| Compound | Space group | Case | measured | Theory | Remark | Result |
|---|---|---|---|---|---|---|
| Sr3Ni2Sn4 | C2/m | - | - | DFT (r2SCAN) | - | reflectance (λ = 450 nm) 48 %; reflectance (λ = 550 nm) 43 %; reflectance (λ = 633 nm) 45 %; reflectance (λ = 650 nm) 45 % |
| SrPd3Ga2 | P6/mmm | - | - | DFT (r2SCAN) | - | absorptive part of the interband relative permittivity at 3 eV 6.9; absorptive part of the interband relative permittivity at 5 eV 5.5 |
| Mo9O23F8 | Pc | - | - | r2SCAN+U+rVV10 | - | density 4.35 g/cc; energy above the convex hull of competing phases 6 meV/atom |
| Sc2Rh2Ga3 | C2/m | - | - | DFT (r2SCAN) | - | absorptive part of the interband relative permittivity at 3 eV 14; absorptive part of the interband relative permittivity at 5 eV 9.2 |
| ScPd5Pt6 | Immm | - | - | DFT (r2SCAN) | - | compression modulus 216 GPa |
| Y2MgPtO6 | R3 | - | - | DFT (r2SCAN) | - | atomic volume 11.9 Å³ per atom |
| HfZrSnC | P-6m2 | - | - | DFT (r2SCAN) | - | compression modulus 142 GPa |
| Ti2TaSi2(211) | P4/mbm | - | - | DFT (r2SCAN) | - | electron work function 4.18 eV |
| Y2RuFeZn | Imm2 | - | - | HSEsol | - | computed band gap E_g 0.00 eV |
| Ca5Ga2N4 | P21/c | Sc on the Ca site (site 3 of 3), 1 in 20 | - | HISS | - | computed energy gap between occupied and unoccupied states 0.000 eV; largest local spin magnetic moment μ_spin 0.035 Bohr magnetons |
| fluorite-type SrBr2 | - | - | - | r2SCAN+D3(BJ) | - | lowest optical-branch frequency at the BZ center (negative for an imaginary mode) 109.8 cm^-1 |
| Li2CuCl4 | C2/m | - | - | r2SCAN+U | - | antiferromagnetic transition temperature 7.5 K; T_MF 18 K; Weiss temperature θ_W -18 K; bandwidth of spin-wave excitations 9.2 meV; highest magnon speed 7.0 km/s |
| Hg5Se4S | R3m | (11-20) surface, ending in Hg5Se4S over Hg5Se4S | - | r2SCAN+rVV10 | - | outward shift δz of outer Se atoms with respect to mid-slab 0.26 angstrom; outward shift δz of outer S atoms with respect to mid-slab -0.02 angstrom |
| SrCu2SiSe4 | I222 | - | - | HSE06 with spin–orbit coupling | - | Seebeck coefficient S of the undoped material at 600 K -45 μV K⁻¹; Seebeck coefficient S of the undoped material at 900 K -33 μV K⁻¹ |
| Pr2Ni5B4 | C2/m | - | - | DFT (r2SCAN) | - | Drude plasma frequency 3.00 eV; Fermi-surface rms average of v_F 3.07 ×10⁵ m/s; electrical resistivity times electron MFP 18.3 ×10⁻¹⁶ Ω m²; smallest principal plasma frequency 2.18 eV; maximum plasma energy ħω_p 3.64 eV; ρλ product along the best axis 13.7 ×10⁻¹⁶ Ω m² |
| La2MgIr4P3 | P-4m2 | - | - | DFT (r2SCAN) | - | unscreened Drude plasma frequency ħω_p 2.98 eV; lowest unscreened intraband plasma energy over electric-field directions 2.85 eV; lowest-energy plasmon 16.45 eV; percentage of solar radiation absorbed by an opaque slab 52 %; VLT (10 nm film) 26 %; hyperbolic bandwidth 0.00 eV |
| cubic ZrW2O8 | P213 | - | band gap 4.0 eV | optB88-vdW | - | computed minimum direct band gap 3.71 eV |
| SrFeGe2 | P21/m | - | - | DFT (r2SCAN) | - | E_f -0.32 eV atom⁻¹ |
| LaRhSn | P-62m | (11-20) surface, ending in La over 3 Rh and, on the other side, ending in 2 La over Sn | - | DFT (r2SCAN) | - | mean E_surf 1.18 J/m2; average tensile surface stress (τ_11 + τ_22)/2 1.3 N/m |
| Rh2TiAl | I4/mmm | - | - | DFT (r2SCAN) | - | compression modulus 215 GPa |
| Sr2NiSbO6 | I4/m | - | - | r2SCAN+U | - | valence band effective density of states N_v at 300 K 1.6e+19 cm^-3; VB1–VB2 splitting in the spin channel of the VBM 0.13 eV; energy offset to the valence-band maximum of the other spin channel 0.23 eV |
| Mg2Be3S4Se | Imm2 | - | - | DFT (r2SCAN) | - | lowest optical-branch frequency at the BZ center (negative for an imaginary mode) 66.34 cm^-1; mean clamped-ion dielectric constant 4.593; long-wavelength index of refraction (isotropic average) 2.143 |
| AgGaTe2(101) deposited on AlGaAs2(100) [zincblende (110)] | - | - | - | r2SCAN+rVV10 | - | interface separation energy 0.67 J/m2; smallest cross-interface atomic separation 2.46 angstrom; interface dipole Δ 0.05 eV |
| MgZn2Se2Te | Cmc21 | - | - | DFT (r2SCAN) | - | lowest optical-branch frequency at the BZ center (negative for an imaginary mode) 45.09 cm^-1; average lattice thermal conductivity at 300 K 9.168 W/(m·K); isotopically pure lattice thermal conductivity κ_pure at 300 K, averaged over x, y and z 9.544 W/(m·K) |
| Li3BS3 | Pnma | Si on B's site | - | r2SCAN with HSE06 band edges | - | zero-phonon line energy E_ZPL for capture of an electron by the defect with charge +1 2.17 eV; relaxation energy for electron capture in charge state +1 1.28 eV; average phonon energy ⟨ħω⟩ for electron trapping at a defect of charge +1 29 meV; lower-bound estimate of the Huang–Rhys parameter S for electron trapping in charge state +1 43.6; classical electron capture barrier for charge state +1 0.16 eV; luminescence band maximum for radiative capture of an electron by the defect with charge +1 0.89 eV |
| Y3WO7(110) | C2221 | - | - | DFT (r2SCAN) | - | specific surface energy 1.13 J/m2 |
| Mo2STe3 | Pmn21 | - | - | hybrid DFT (HSE06) | doubtful: it includes the strain energy of another functional's geometry | E_f -0.46 eV atom⁻¹ |
| FeRhO3 | C2/m | - | - | r2SCAN+U | - | compression modulus 167 GPa |
| VH2(111) deposited on InF3(01-12), fit 2 | - | - | - | r2SCAN+rVV10 | this method failed a lab check: work of separation | interface separation energy 1.09 J/m2 |
| MnTaS4 | P2/m | - | - | r2SCAN+rVV10 | - | principal component of the electric field gradient at the manganese site 2.69 ×10²¹ V/m²; asymmetry parameter η of the Mn EFG tensor 0.05; absolute value of eQV_zz/h at the manganese nucleus 21.4 MHz; highest ν_NQR(Mn) 6.43 MHz; principal component of the electric field gradient at the tantalum site 14.9 ×10²¹ V/m²; asymmetry parameter η of the Ta EFG tensor 0.85 |
| ScPd2Cu | P4/mmm | - | - | DFT (r2SCAN) | - | E_f -0.72 eV atom⁻¹ |
| W2Al3 | P4/m | - | - | PET-MAD-S 1.6 (machine-learned potential) | - | lowest optical-branch frequency at the BZ center (negative for an imaginary mode) 90.35 cm^-1 |